Computed values

According to r²SCANh, HgZnSi2As3P (space group Pc) has a theoretical smallest direct gap of 1.82 eV, a theoretical energy gap including spin-orbit interaction of 1.73 eV, a density of 5.48 g/cm^3 and an energy relative to competing phases of 28 meV/atom. According to r²SCAN+rVV10, Li(110)/NiGe(210) (remark: this method failed its lab check) has a separation work of 2.14 J/m2, an effective work of adhesion min(W_sep, 2γ_metal) of 1.10 J/m2 and a contact angle of 0 degrees. At the r²SCAN+rVV10 level, ZrSiTe4 (space group Cmc21) shows a single-axis rms displacement u_rms (Zr, 0 K) of 0.037 angstrom, a single-axis rms displacement u_rms (Si, 0 K) of 0.052 angstrom and a single-axis rms displacement u_rms (Te, 0 K) of 0.040 angstrom. At the r²SCAN+SOC level, WMnRh2 (space group P4/mmm) shows a magnetocrystalline anisotropy energy per unit volume of 2.25 MJ/m³, an E_MCA of 0.79 meV per magnetic atom, a κ (magnetic hardness) of 3.13, an upper limit of the energy product of 57 kJ/m³ and a total spin magnetisation (μ₀M_spin) of 0.54 T. At the r²SCAN+U level, BaLa2Cr2TiO9 (space group Cmmm) (remark: has imaginary modes) shows a most negative phonon frequency of -152 cm-1 and a max. phonon frequency of 798 cm-1. According to DFT-r2SCAN, Y2Pt3AgGe4 (space group P-4m2) has an unscreened plasma energy of the conduction electrons of 5.15 eV, a minimum unscreened plasma energy over polarizations of 4.35 eV, a lowest plasmon frequency of 15.45 eV, a plasmonic quality factor −ε1/ε2 at 633 nm of 0.30, a solar energy absorption of an opaque layer of 42 % and a visible light transmittance of a 10 nm film of 39 %. According to DFT-r2SCAN, Ca3In2P4(110) (space group Pnnm) (outermost layer P, subsurface In, Ca and P, from the bulk band edges) has a surface ionization potential of 4.55 eV. According to DFT-r2SCAN, Hf3Ni12Sn (space group P4/mmm) has a DOS at EF with SOC of 0.10 per eV per atom. At the DFT-HSE06 level, cesium ruthenate (space group Pnma) shows a theoretical bandgap of 2.70 eV. According to DFT-r2SCAN, Nb4GaC2(20-21) (space group P63/mmc) has an electron work function of 4.06 eV. At the DFT-r2SCAN level, ordered SrGa0.5Al0.5 (space group P21/m) shows a magnitude of CQ(Al) of 4.30 MHz and a highest nuclear quadrupole resonance frequency of aluminum of 1.29 MHz. According to HSE06+SOC, InP/Zn0.1875Cd0.8125Se on InP(110) has a valence-band edge of InP above that of Zn0.1875Cd0.8125Se of 0.290 eV, a theoretical band gap of InP of 1.384 eV and a theoretical band gap of Zn0.1875Cd0.8125Se of 1.460 eV. At the MS2 level, epsilon-iron monosilicide (space group P213) shows a C33 of 462 GPa, a C44 of 186 GPa and a C66 of 186 GPa. When FeSi (P213) is measured, the C44 is 125.2 GPa (single crystal, 300 K). At the DFT-r2SCAN level, V_La[0] (3-fold site) in La5Ir2Sn (space group Fmmm) (32-atom supercell, elemental reference states) shows a formation enthalpy of 1.55 eV. According to r²SCAN+U, V_O[0] in spinel magnesium chromite (O-rich) has a formation enthalpy of 5.89 eV. At the r²SCAN+rVV10 shifted to the HSE06 gap level, KSrPuCl6 (space group P-31c) shows a direct-transition absorption onset at α = 1 × 10⁴ cm⁻¹ of 6.01 eV, a theoretical absorption onset energy minus bandgap of 2.31 eV, a direct-transition absorption onset at α = 10 × 10⁴ cm⁻¹ of 6.27 eV, an α_dir(589 nm) of 0.00 per μm and a maximum theoretical PV efficiency for a 0.5-micrometer-thick absorber (direct absorption only) of 0.0 %. At the DFT-r2SCAN level, Zr3BS2 (space group C2/m) shows an elastic constant C44 of 98.0 GPa, an elastic constant C55 of 101 GPa, an elastic constant C66 of 82.7 GPa, an elastic constant C15 of -27.2 GPa, an elastic constant C25 of 29.7 GPa and an elastic constant C35 of 2.2 GPa. According to DFT-r2SCAN, CaGe (space group Cmcm) has a superconducting critical temperature Tc at μ* = 0.10 of 0.00 K and a superconducting critical temperature Tc at μ* = 0.16 of 0.00 K. At the DFT-r2SCAN level, Sc3AlC4 (space group Immm) shows an elastic constant C44 of 120 GPa, an elastic constant C55 of 120 GPa and an elastic constant C66 of 145 GPa. At the DFT-r2SCAN level, YCuOS (space group Pmmn) shows an energy above the convex hull of 71 meV/atom, a cohesive energy of the solid of 5.66 eV/atom and a density of 4.86 g/cm^3. According to DFT-r2SCAN, BaTi(AsO4)2 (space group P-3) has an energy above the convex hull of 14 meV/atom, a cohesive energy of the solid of 5.21 eV/atom and a density of 4.45 g/cm^3. According to optB88-vdW, TaMoSe3Te (space group P3m1) (remark: without LO-TO splitting) has a highest-frequency Γ mode without LO–TO splitting of 295 cm-1. According to r²SCAN+rVV10, Ba8Bi3PI4 (space group R-3m) has a Bader volume averaged over Ba sites of 31.5 Å^3, a Bader volume averaged over Bi sites of 60.9 Å^3, a Bader volume averaged over P sites of 48.2 Å^3 and a Bader volume averaged over I sites of 57.8 Å^3. At the r²SCAN+rVV10 level, a neutral Pb-on-Se antisite in Pb3SnS3Se (space group R3m) (32-atom cell, from the pure elements) shows a formation enthalpy of 3.21 eV. According to DFT-HSE06, KTlZnSiTe4 (space group I222) has a total magnetic moment per atom of 0.00 μB/atom. At the r²SCAN+U level, MnTi2GeO6 (space group R3) shows a total magnetic moment per atom of 0.00 μB/atom. At the DFT-r2SCAN level, TiTaAlC (space group P-6m2) shows an optical reflectivity R at 450 nm of 44 %, an optical reflectivity R at 550 nm of 41 %, an optical reflectivity R at 633 nm of 46 % and an optical reflectivity R at 650 nm of 47 %. At the r²SCAN+U level, BaYFe2O5(112) (space group P4/mmm) (outermost layer Fe, subsurface 2 O, from the bulk band edges) shows a surface ionization potential of 3.21 eV. At the DFT-r2SCAN level, Zr4InBiN2 (space group P-6m2) shows a magnitude of CQ(Bi) of 391 MHz, a highest nuclear quadrupole resonance frequency of bismuth of 65.2 MHz, an EFG tensor eigenvalue Vzz for N of -0.22 ×10²¹ V/m², a quadrupole asymmetry parameter for nitrogen of 0.00, a magnitude of CQ(N) of 0.110 MHz and a highest nuclear quadrupole resonance frequency of nitrogen of 0.082 MHz. At the DFT-HSE06 level, a (110) film of Mg4Ag5Zn (about 9 Å thick) shows an electron work function of 4.10 eV. At the DFT-r2SCAN level, FeCoAlGe (space group F-43m) shows a max. atomic-sphere spin moment ms of 1.24 Bohr magnetons. At the DFT-r2SCAN level, CaZnIrO5 (space group C2/c) shows an energy above the convex hull of 42 meV/atom, a cohesive energy of the solid of 4.71 eV/atom, a density of 6.36 g/cm^3 and an E_form (SOC) of -1.614 eV/atom.